Simulation summary

- triclinic MoBr₂Cl₃ [P1̄, no. 2]: r2SCAN+U+rVV10 (remark: the magnetic order is undecided) highest magnetic moment on any atom 0.87 μB, net magnetization 0.07 T, magnetic energy difference ΔE = E_other − EFM (lowest-energy other order) 1 meV per magnetic atom
- tetragonal Nb₂ScSi₂ [P4/mbm, no. 127], (100) surface, 6.9 Å thick: DFT-r2SCAN mean NN distance 2.558 Å, separation of the film's two opposite outermost atomic planes 5.380 Å, minimum distance between any two atoms 2.435 Å
- PmGaTeO6 [P-31c]: DFT-r2SCAN (remark: 4f levels left out) hull distance 0.0 meV/atom, density ρ 6.29 g/cm3, formation energy E_f calculated with spin–orbit coupling (SOC) -2.209 eV atom⁻¹
- Co2F5 [P-1]: r2SCAN+U conduction-band effective mass at 13° from the a axis 7.8 mₑ, me* (6° from c*) 19 mₑ, conduction-band effective mass at 12° to the b direction 35 mₑ
- tetragonal Ga₄CoTi₅ [P4/mmm, no. 123]: DFT-r2SCAN (remark: metallic, and in good metals electrons carry most of the heat) Pugh ratio (K/G) 1.85, speed of longitudinal sound waves 5.91 km/s, vt 3.31 km/s, Debye-averaged speed of sound 3.69 km/s, Debye temperature TD 445 K, minimum lattice thermal conductivity κ_min 1.1 W m-1 K-1
- rhombohedral RuV₈Nb₃ [R3m, no. 160]: DFT-r2SCAN average partial charge on niobium by Bader partitioning 0.53 e, average partial charge on vanadium by Bader partitioning -0.02 e, average partial charge on ruthenium by Bader partitioning -1.41 e
- painite (CaAl₉ZrO₁₈B): DFT-r2SCAN u_rms,∥c(Ca, 298 K) 0.168 Å, u_rms,⊥c(Ca, 298 K) 0.067 Å, u_rms,∥c(Al, 298 K) 0.053 Å, u_rms,⊥c(Al, 298 K) 0.058 Å, u_rms,∥c(Zr, 298 K) 0.050 Å, u_rms,⊥c(Zr, 298 K) 0.049 Å
- B2 YAl, (110) surface, 12.6 Å thick: DFT-r2SCAN density of states within about 0.2 eV of the Fermi energy 0.455 states/eV per atom
- monoclinic NbInSrO₅ [C2/c, no. 15]: DFT-r2SCAN (remark: has imaginary modes; without LO-TO splitting) highest optical phonon frequency at Γ 851 1/cm
- orthorhombic Y₂CaO₄ [Cmcm, no. 63], O vacancy (VO), Wyckoff position 4c at (0, 0.47, 0.25): r2SCAN with HSE06 band edges (remark: further charges may be stable) N_unpaired (q = +2) 0.00, N_unpaired (q = +1) 1, N_unpaired (q = 0) 0.00
- tetragonal BeAg₂SiSe₄ [I4̄, no. 82], antisite Si on the Se sublattice (SiSe), at the defect's most favorable μ limit: r2SCAN with HSE06 band edges (remark: further charges may be stable) energy of defect formation with the Fermi level at the gap centre 2.92 eV
- tetragonal Mg₂Li₂NaKSi₂S₈ [P4̄, no. 81]: r2SCAN+rVV10 formation energy from the elements -1.34 eV atom⁻¹
- LiRa2RuO6 [Fm-3m]: DFT-r2SCAN net magnetic moment μ 0.10 Bohr magnetons per atom
- orthorhombic AlZnON [Pca2₁, no. 29], calculated at 300 K: DFT-r2SCAN median group speed of heat-carrying modes in the direction of poorest heat conduction 2.6 km/s, median lifetime of phonons carrying heat along the worst-conducting direction 81 ps
- Ti3O4 [Fmm2]: r2SCAN+U shifted to the HSE06 gap na(589 nm) 2.52, refractive index along the b axis at 589 nm 5.23, index of refraction for c-polarized light (589 nm) 2.48
- CdTe₁₋ₓSeₓ (x = 0.743) [F4̄3m, no. 216], disordered solid solution: r2SCAN+rVV10 energy of mixing 7.8 meV/atom, interaction parameter Ω 0.082 eV per shared site, density ρ 5.67 g/cm3, (V − V_Vegard)/V_Vegard -0.2 %
- orthorhombic ZrPbO₄ [P2₁2₁2, no. 18]: DFT-r2SCAN net magnetic moment μ 0.00 Bohr magnetons per atom
- monoclinic Ga₃BN₄ [Cc, no. 9]: DFT-HSE06 average volume per atom 10.4 Å^3/atom
- orthorhombic Ir₂VTi₃ [Pmmm, no. 47]: DFT-r2SCAN N(EF) with SOC 0.63 per eV per atom, cohesive energy Ec including the spin-orbit interaction 5.92 eV atom⁻¹
- monoclinic ULi₅S₅ [C2/m, no. 12]: DFT-r2SCAN net magnetic moment μ 0.00 Bohr magnetons per atom
- Si-I, complex of the Co interstitial and a substitutional In atom (Coᵢ–In_Si): DFT-r2SCAN (remark: at or just beyond a band edge in HSE06) (1+/0) defect level above the top of the valence band -0.08 eV
- VCoNiSi3 [R3m]: DFT-PBEsol average volume per atom 12.9 Å^3/atom
- tetragonal GaZr₂Hf [P4/mmm, no. 123]: DFT-r2SCAN ħω_p (intraband, unscreened) 4.05 eV, minimum principal-axis bare plasma energy ħω_p,min 3.88 eV, lowest-energy plasmon 16.62 eV, negative of the ratio of the real to the imaginary part of the permittivity at 633 nm 0.15, solar-weighted absorptance of an optically thick sample 38 %, T_vis of a 10 nm film 20 %
- Cu16Ga15SbTe16S16 [P1]: r2SCANh net magnetic moment μ 0.00 Bohr magnetons per atom
- triclinic Sn₂CaO₅ [P1̄, no. 2], calculated at 300 K: DFT-r2SCAN lattice contribution to the thermal conductivity along a within one grain of size 100 nm 3.2 W m-1 K-1, grain-interior phonon thermal conductivity parallel to b at 100 nm grain size 2.6 W m-1 K-1, lattice thermal conductivity κL of an individual 100 nm crystallite along the c axis 2.5 W m-1 K-1
- cubic InZnSc [F4̄3m, no. 216]: DFT-r2SCAN net magnetic moment μ 0.00 Bohr magnetons per atom
- monoclinic Ga₂InTe₃ [C2/m, no. 12]: DFT-HSE06 calculated energy band gap 1.62 eV
- monoclinic Ca₂O₂F₂ [C2/m, no. 12]: AFQMC on cohesion (against r2SCAN+rVV10) ΔE_coh (AFQMC − DFT) -0.25 eV atom⁻¹
- orthorhombic Mg₅SrGe₂ [Immm, no. 71]: DFT-r2SCAN Vzz at the Sr nucleus 3.81 ×10²¹ V/m², EFG asymmetry (Sr) 0.07, absolute value of eQV_zz/h at the strontium nucleus 28.1 MHz, Sr NQR frequency ν_NQR (highest line) 4.68 MHz, Vzz at the Ge nucleus -2.63 ×10²¹ V/m², EFG asymmetry (Ge) 0.10
- orthorhombic UNa₂TeO₇ [Ama2, no. 40]: DFT-r2SCAN energy separation between the two highest valence bands 0.00 eV
- hexagonal MoN [P6₃/mmc, no. 194], (101̄0)-plane biaxial strain: +1.2%: DFT-HSE06 density of states within about 0.2 eV of the Fermi energy 0.284 states/eV per atom, ΔE vs. the undeformed cell 7.445 meV/atom, average in-plane stress (tensile positive) 9.989 GPa
- monoclinic GaCl₃ [C2/m, no. 12]: DFT-HSE06 average volume per atom 36.8 Å^3/atom; vs measured: volume 29.31 Å³/atom (diffraction)